Computed values

formula  space group  system  functional  result  experiment
tetragonal RbNa2BaH5  P4/mmm, no. 123  -  the learned potential PET-MAD, at its own relaxed structure and not DFT's  MLIP-relaxed volume 19.17 Å^3/atom; ML-potential energy of formation for structures optimised with the same potential -0.395 eV per atom; ML-potential decomposition energy (negative if stable, all structures relaxed with the same potential) 8 meV per atom  -
hexagonal Ca2Mg3Zn  P6_3/mmc, no. 194  -  r2SCAN  formation enthalpy -0.2 eV per atom  -
Pt3Se2I2  R3m  -  PBE  magnetic moment per atom 0.0 μB/atom  -
NaCl-type ThN  -  -  r2SCAN  phonon-limited resistivity at 300 K along the most conductive direction (r2SCAN) 21.23 μΩ cm  -
orthorhombic CsCaP3O9  Pnma, no. 62  -  r2SCAN+rVV10  atomic volume 17 Å^3/atom  volume = 16.98 Å³/atom (293 K, diffraction)
CaAgAs  P-62m  -  HSE06  formation enthalpy -0.9 eV per atom  -
orthorhombic CsBF4  Pnma, no. 62  -  r2SCAN  formation enthalpy -3.3 eV per atom  formation enthalpy = -1887.8 kJ/mol (298 K)
orthorhombic Cs6W2MoO12  Fddd, no. 70  -  r2SCAN  optical permittivity ε_opt 2.54; min ω_opt(Γ) -14 cm⁻¹; highest optical phonon frequency for q → 0 including the nonanalytic term 933 cm⁻¹  -
hcp Ag  -  -0.5% equibiaxial strain in (0001)  r2SCAN  minimum optical phonon frequency ω_min at the Γ point (imaginary modes negative) 66.96 cm⁻¹  -
orthorhombic SnGeO4  Cmmm, no. 65  -  LDA  electron effective mass m* 0.18 mₑ  -
YbPdBi  F-43m  (100) surface  r2SCAN+rVV10  E_surf 1.1 J/m^2  -
rhombohedral In4Sn  R-3m, no. 166  -  r2SCAN+rVV10  atomic volume 26 Å^3/atom  -
D022 TiAl3  -  under 9 GPa  PBE  atomic volume 15 Å^3/atom  -
K3SbS4  I-43m  -  r2SCAN  optical permittivity ε_opt 3.81  -
monoclinic TiV2O5  C2/c, no. 15  -  PBE  crystallographic density Dx 4.53 g/cm^3; signed distance to the hull of all other phases (positive above) 38 meV per atom; energy of cohesion 6.49 eV per atom; total density of states (TDOS) at EF 0.50 per eV per atom  density = 4.536 g/cm³ (berdesinskiite, from X-ray cell)
cubic CaMg3S4  Pm-3m, no. 221  -  PBEsol  Hill shear modulus 49.35 GPa; E_VRH 120.8 GPa; frequency of the highest optical mode at Γ in the computed cell 359.1 cm⁻¹; excess enthalpy over a mechanical mixture of Fm-3m CaS and Fm-3m MgS 59.55 meV per atom; VRH Poisson's ratio 0.223; vL (polycrystal) 7.212 km/s  -
cubic Li2AuIn  F-43m, no. 216  -  phonons alone in r2SCAN, at 300 K  electronic mean free path ℓ at T = 300 K 11.1 nm  -
cubic GdCu4Ag  F-43m, no. 216  -  r2SCAN  crystallographic density Dx 9.58 g/cm^3; signed distance to the hull of all other phases (positive above) -32 meV per atom; energy of cohesion 3.94 eV per atom; total density of states (TDOS) at EF 0.46 per eV per atom  -
tetragonal Mg3Pd4Pt2Cu3  P-4m2, no. 115  -  r2SCAN  atomic volume 14 Å^3/atom  -
CuPt-ordered Ga2AsSb  R3m, no. 160  Se atom occupying an As lattice site, site fraction 1/7  PBE+D3(BJ)  density of states within about 0.4 eV of the Fermi energy 0.115 states/eV per atom  -
Mo3Be  Pm-3n  -  r2SCAN  crystallographic density Dx 8.75 g/cm^3; signed distance to the hull of all other phases (positive above) 126 meV per atom; total density of states (TDOS) at EF 0.73 per eV per atom  density = 8.425 g/cm³ (X-ray density)
cubic NaTcO3  Pm-3m, no. 221  -  r2SCAN  crystallographic density Dx 5.02 g/cm^3; signed distance to the hull of all other phases (positive above) 5 meV per atom; total density of states (TDOS) at EF 0.41 per eV per atom  -
tetragonal SrHgS2  I4_1/amd, no. 141  -  r2SCAN  atomic volume 25 Å^3/atom  -
CaAu2Si2  I4/mmm  -  r2SCAN  crystallographic density Dx 8.63 g/cm^3; energy of cohesion 4.16 eV per atom; total density of states (TDOS) at EF 0.26 per eV per atom  -
monoclinic MnCr2TeS3  Cm, no. 8  -  r2SCAN  magnetic moment per atom 1.6 μB/atom  -
Cs3As2Cl9  P-3m1  -  r2SCAN+rVV10  crystallographic density Dx 3.49 g/cm^3; signed distance to the hull of all other phases (positive above) -53 meV per atom; energy of cohesion 3.05 eV per atom  -
NaMn4P3  I4mm  -  r2SCAN  atomic volume 20 Å^3/atom  -
K2SnF6  P-3m1  -  r2SCAN  magnetic moment per atom 0.0 μB/atom  -
scheelite SrWO4  -  -  HSE06  theoretical minimum vertical gap between the valence and conduction bands 6.07 eV  -
tetragonal Zr2TiNbSb2  P-4m2, no. 115  -  r2SCAN  formation enthalpy -0.7 eV per atom  -
δ-Pd2Al3  P-3m1, no. 164  -  PET-OMAD-S (machine-learned potential)  formation enthalpy -0.8 eV per atom  -
monoclinic Mn2FeCoSb4  P2/m, no. 10  -  PBE  crystallographic density Dx 7.97 g/cm^3; signed distance to the hull of all other phases (positive above) 55 meV per atom; energy of cohesion 3.60 eV per atom; total density of states (TDOS) at EF 0.41 per eV per atom  -